Crystal & Symmetry & Case & Method & Remark & Result & expt. \\
\hline
hematite (diiron trioxide) & - & - & MS2 & - & total magnetic moment per atom 0.40 Bohr magnetons per atom & saturation moment per atom 0.002 μB (α (hematite), in a saturating field, along perpendicular to [111], weak ferromagnetic moment of canted antiferromagnet) \\
Li₂TlCrF₈ & No. 65 & - & r2SCAN+U & - & E_form -2.74 eV per atom & - \\
zinc-blende boron monophosphide & No. 216 & - & DFT (r2SCAN) & - & G (polycrystalline average) 174 GPa; isotropic Young's modulus 388 GPa; isotropic Poisson's ratio 0.118; single-crystal elastic constant C11 361 GPa; single-crystal elastic constant C12 73.5 GPa; single-crystal elastic constant C13 73.5 GPa & shear modulus 136 GPa, Young's modulus 324 GPa, Poisson's ratio 0.19, C11 315 GPa (293 K), C12 100 GPa (zincblende, 298 K, Brillouin scattering) \\
GdY₁₅O₂₄(001) surface & No. 5 & YO₂ termination above O, 2 Y, O, YO₂, YO₃ and 2 Y, from the bulk band edges & DFT (r2SCAN) & - & surface electron affinity χ 0.69 eV & - \\
US₂O₉ & No. 2 & neutral interstitial Cu (Cuᵢ), 24-atom cell, chemical potentials of the pure elements & SCAN+rVV10 & doubtful: it includes the strain energy of another functional's geometry & E_form 0.62 eV & - \\
ZrNi₉Al₂ & No. 123 & - & DFT (r2SCAN) & - & absorption cross section per unit volume of a small sphere in water from 400 to 700 nm 14 μm²/μm³; absorption cross section per unit volume of a small sphere in water from 700 to 1350 nm 2.7 μm²/μm³ & - \\
TaVGe & No. 74 & - & DFT (r2SCAN) & - & density of states N(E) averaged over approximately EF ± 0.4 eV 0.667 states/eV per atom; GH 96.13 GPa; Hill Young's modulus EH 249.0 GPa; Hill-averaged Poisson ratio 0.295; polycrystalline longitudinal elastic wave velocity vl 5.424 km s⁻¹; vt (polycrystal) 2.924 km s⁻¹ & - \\
TiW2O7 & I-4m2 & - & HSE06+D3 & - & average volume per atom 12.4 Å^3/atom & - \\
Ta₄Au & No. 87 & under biaxial strain of +1% in the (110) plane & DFT (r2SCAN) & - & density of states N(E) averaged over approximately EF ± 0.2 eV 0.836 states/eV per atom; strain energy per atom 2.961 meV atom⁻¹; half-trace of the in-plane stress tensor (compression negative) 2.617 GPa & - \\
La₂Pd₂Ga₃ & No. 12 & - & DFT (r2SCAN) & - & N(EF) 0.48 per eV per atom & - \\
La₃In/H-terminated diamond(111) & - & - & DFT (r2SCAN) & - & interface energy per unit area -0.23 J m-2 & - \\
AgCuZnSnTe4 & I-4 & at 300 K & r2SCAN+rVV10 & - & κph ∥ a 3.6 W m-1 K-1; κL along b 3.6 W m-1 K-1; κ_lat (c axis) 3.0 W m-1 K-1 & - \\
LiLa₂VO₆ & No. 2 & conduction-band electrons & r2SCAN+SOC & The electrons are so heavy that they may hop rather than move in bands, which the calculation assumes & maximum PF/τ at 300 K 5.4 ×10¹⁰ W/(m K² s); maximum PF/τ at 600 K 5.0 ×10¹⁰ W/(m K² s); maximum PF/τ at 900 K 4.1 ×10¹⁰ W/(m K² s) & - \\
DySe₂ (dysprosium diselenide) & No. 129 & - & DFT (r2SCAN) & - & NN Se–Se separation 2.87 Å; nearest-neighbour bond length d(Dy–Se) 2.96 Å & - \\
RuAgSb₆ & No. 12 & - & r2SCAN+rVV10 & - & average volume per atom 26.6 Å^3/atom & - \\
VPdAu & I4mm & - & DFT-PBEsol & - & unit cell dimension a 2.751 Å; c-axis length 11.68 Å; volumetric mass density 13.31 g cm⁻³; mean nearest-neighbour distance 2.663 Å; smallest interatomic separation 2.624 Å & - \\
Mn₂Pt₅Zn(100) surface & No. 55 & 10.9 Å slab & hybrid DFT (HSE06) & - & workfunction 4.53 eV & - \\
Mg₃PdAu₁₂ & No. 123 & - & DFT (r2SCAN) & - & E_form -0.32 eV per atom & - \\
Ta₄SiC₂Sb & No. 187 & - & DFT (LDA) & - & average volume per atom 14.2 Å^3/atom & - \\
ZrO₂(101) (P4₂/nmc) deposited on Sb₂Te₃(0001) (R3̄m) & - & - & r2SCAN+rVV10 & - & work of separation 0.38 J m-2; shortest nearest-neighbor distance across the interface 2.97 Å; interface dipole 0.25 eV & - \\
Co₃InN & No. 221 & at the lattice parameters of Co₃PdN & DFT (r2SCAN) & without LO-TO splitting & highest Γ-point phonon frequency 575 cm⁻¹ & - \\
CuZrS₃ & No. 11 & - & DFT (r2SCAN) & - & per-atom electron population of the occupied Cu(3d) states 9.5; centre of gravity of the occupied Cu 3d states with respect to the top of the valence band -2.84 eV; per-atom electron population of the occupied Zr(4d) states 2.6; per-atom electron population of the occupied S(3p) states 4.7; centre of gravity of the occupied S 3p states with respect to the top of the valence band -3.24 eV & - \\
Hg₃Zn₅S₈ & No. 156 & - & PET-OMat-S (machine-learned potential) & - & compression modulus 59 GPa & - \\
Fm-3m Ag(111) on P-3m1 MgI2(0001), fit 2 & - & - & r2SCAN+rVV10 & this method failed a lab check: work of separation & work of separation 0.346 J m-2 & - \\
β-strontium dibromide & - & - & DFT (LDA) & - & average volume per atom 31.2 Å^3/atom & SrBr2 (P4/n): volume 32.08 Å³/atom (diffraction) \\
HfₓSi₁₋ₓO₂ (x = 0.925) & No. 14 & chemically disordered alloy & hybrid DFT (HSE06) & - & calculated Eg (with SOC) 5.68 eV & - \\
FeAl (iron monoaluminide) & No. 74 & under biaxial strain of +1% in the (001) plane & WC & - & density of states N(E) averaged over approximately EF ± 0.2 eV 0.778 states/eV per atom; average electron speed at the Fermi level 2.987 10⁵ m/s; spin polarisation in the vicinity of the Fermi level -47.80 %; maximum atom-resolved spin moment 1.966 Bohr magnetons & unstrained FeAl (Pm-3m): ordered moment 0 μB (for Fe) \\
Sr₂HCl₂F & No. 115 & - & r2SCAN shifted to the HSE06 gap & - & photon energy at which the direct absorption coefficient reaches 1 μm⁻¹ 5.64 eV; calculated offset of the absorption onset above the band gap 0.06 eV; photon energy at which the direct absorption coefficient reaches 10 μm⁻¹ 6.65 eV; absorption coefficient at 589 nm from direct transitions 0.00 per μm; ideal PCE at 0.5 μm absorber thickness (direct transitions only) 0.0 % & - \\
NH₄PdCl₃ & No. 115 & - & DFT (r2SCAN) & - & electron effective mass m* 0.55 mₑ & - \\
AgGa₂AsSe₂ & No. 119 & - & r2SCAN+rVV10 and r2SCAN & - & average electronic contribution to the dielectric constant 9.35 & - \\
Y8AsTe4Se3 & R-3m & - & r2SCAN+rVV10 & - & N(EF) including spin-orbit coupling 0.36 per eV per atom & - \\
C₁₆H₁₆Ag₂F₆N₂O₆S₄ & No. 2 & - & r2SCAN+rVV10 & - & rigidity modulus 5.2 GPa; modulus of elasticity 13.9 GPa; Poisson's ratio σ 0.35; volumetric mass density 2.31 g cm⁻³; hydrostatic bulk modulus 15.1 GPa; universal anisotropy index (5G_V/GR + KV/KR − 6) 4.1 & - \\